Simulation summary

Within HSE06, quadruple perovskite GdCu₃Mn₄O₁₂ is found to have a magnitude of the largest Gd magnetic moment within atomic spheres of 6.93 Bohr magnetons, a magnitude of the largest Mn magnetic moment within atomic spheres of 2.91 Bohr magnetons and a magnitude of the largest Cu magnetic moment within atomic spheres of 0.72 Bohr magnetons.
Within HSE06, Ca₂NiAsN (P4/mmm, tetragonal) is found to have a magnitude of the largest Ni magnetic moment within atomic spheres of 1.01 Bohr magnetons and a magnitude of the largest N magnetic moment within atomic spheres of 0.27 Bohr magnetons.
Within HSE06, CuGa2O4 (P4122) is found to have a magnitude of the largest Cu magnetic moment within atomic spheres of 0.77 Bohr magnetons.
Experimentally, RbFeMo2O8 (P-3) has an ordered moment of 3.9 μB (for Fe, 2 K, neutron diffraction). Within HSE06, RbFeMo₂O₈ (P3̄, trigonal) is found to have a magnitude of the largest Fe magnetic moment within atomic spheres of 4.08 Bohr magnetons.
Within HSE06, TlAg₂PbF₈ (P2/m, monoclinic) is found to have a magnitude of the largest Ag magnetic moment within atomic spheres of 0.34 Bohr magnetons.
Within HSE06, CsSrMnI₆ (P1, triclinic) is found to have a magnitude of the largest Mn magnetic moment within atomic spheres of 4.56 Bohr magnetons.
Within HSE06, Na₂TlMnF₈ (C2/m, monoclinic) is found to have a magnitude of the largest Mn magnetic moment within atomic spheres of 3.26 Bohr magnetons.
RbMnCl₂F (P4/mmm, tetragonal) was studied in HSE06, where its magnitude of the largest Mn magnetic moment within atomic spheres equals 4.16 Bohr magnetons.
RbU(PO₄)₂ (P3̄m1, trigonal) was studied in HSE06, where its magnitude of the largest U magnetic moment within atomic spheres equals 0.88 Bohr magnetons.
Within HSE06, NiTcI₆ (P3̄1m, trigonal) is found to have a magnitude of the largest Tc magnetic moment within atomic spheres of 2.40 Bohr magnetons and a magnitude of the largest Ni magnetic moment within atomic spheres of 1.50 Bohr magnetons.
CuNiP₂O₇ (C2, monoclinic) was studied in HSE06, where its magnitude of the largest Ni magnetic moment within atomic spheres equals 1.73 Bohr magnetons and its magnitude of the largest Cu magnetic moment within atomic spheres equals 0.80 Bohr magnetons.